When MoVC (#160) is calculated with SevenNet-l3i5 (machine-learned potential), the Hill-averaged shear modulus G<sub>H</sub> is 63.09 GPa, the Hill Young's modulus E<sub>H</sub> is 173.0 GPa, the C11 is 334.7 GPa, the C12 is 180.7 GPa, the C13 is 180.4 GPa and the C33 is 271.9 GPa.

We ran DFT (r2SCAN) on PtFe<sub>3</sub> (#123) and found that its total magnetic moment per atom is 2.32 μB per atom. In the lab, Fe0.75Pt0.25 (Pm-3m) shows a saturation moment per atom of 2.15 μB.

We ran hybrid DFT (HSE06) on strontium dihydride (#139) and found that its calculated VBM–CBM gap is 1.65 eV.

When a two-dimensional (2D) nanosheet of ordered AlSe<sub>0.5</sub>S<sub>0.5</sub> (#160) (layer count 2) is calculated with PBE+D3(BJ), the energy of cleavage is 0.29 J/m^2.

When Be<sub>2</sub>OsB<sub>3</sub> (#160) is calculated with DFT (r2SCAN), the average volume per atom is 7.6 Å^3/atom.

When the rock-salt lanthanum monoselenide (110) surface (#225) (film 12.7 angstroms in thickness) is calculated with DFT (PBEsol), the density of states within about 0.2 eV of the Fermi energy is 0.518 states/eV per atom.

We ran r²SCAN+rVV10, from the optical spectrum on KSrNi2N2 (Pmmm) (wavelength: 633, thickness: 10) and found that its plasma frequency ω<sub>p</sub> of the free electrons is 4.66 eV.

When PbHgDy (#189) is calculated with DFT (r2SCAN), the formation energy per atom is -0.36 eV/atom.

We ran PET-OMAD-S (machine-learned potential) on Sb3AlP4 (P-4m2) and found that its formation energy per atom is 0.24 eV/atom.

We ran DFT-LDA on chalcopyrite CaGeN<sub>2</sub> and found that its calculated VBM–CBM gap is 2.98 eV.

We ran r²SCAN+D3(BJ) on a two-dimensional (2D) nanosheet of BiSb<sub>3</sub>Se<sub>2</sub>Te<sub>4</sub> (#8) (layer count 2) and found that its energy of cleavage is 0.32 J/m^2.

When CrNdOS (#129) (double counting: following, kelvin: 600) is calculated with PBEsol+DMFT at 600 K, paramagnetic (remark: 4f levels left out; 4f moments left out), the DMFT-calculated electronic gap of the paramagnet is 1.4 eV, the largest PM-state long-lived site magnetic moment along one axis calculated with DMFT is 4.5 μB and the highest DMFT-calculated instantaneous local moment along the quantization axis is 4.55 μB.

When 3C-carborundum (-0.5% (001) biaxial strain) is calculated with GFN1-xTB (tight binding), the average volume per atom is 11.2 Å^3/atom. Experiment gives unstrained SiC (F-43m) a volume of 10.35 Å³/atom (diffraction).

When cristobalite-type BPO4 (I-4) (at 1.5 GPa) is calculated with PET-OMat-S (machine-learned potential), the average volume per atom is 10.7 Å^3/atom. Measurements on BPO4 (I-4) at ambient pressure find a volume of 10.38 Å³/atom (diffraction).

We ran DFT (PBEsol) on B11 AgZr and found that its basal-plane resistivity scaling figure of merit (ρ<sub>0λ</sub>) is 11.48 10⁻¹⁶ Ω m² and its ρλ figure of merit for c-axis transport is 15.12 10⁻¹⁶ Ω m².

When CdBaSb<sub>2</sub> (#139) is calculated with r²SCAN+rVV10, the formation energy per atom is -0.76 eV/atom.